DFT results

Within LAK, Ba2FeNbO6 in Fm-3m is found to have a calculated energy band gap of 1.35 eV.
Within evGW0@r²SCAN, Zn2HfSnO6 in R3 is found to have a calculated energy band gap of 4.65 eV.
Within HSE06, Ba₂Ru₄Ge₂AsP in Amm2 is found to have a calculated energy band gap of 0.00 eV.
Fe₂B₂O₅ in P1 was studied in HSE06, where its calculated energy band gap equals 3.24 eV. As measured, Fe2B2O5 (P-1) has a band gap of 3.6 eV (absorption edge from diffuse reflectance).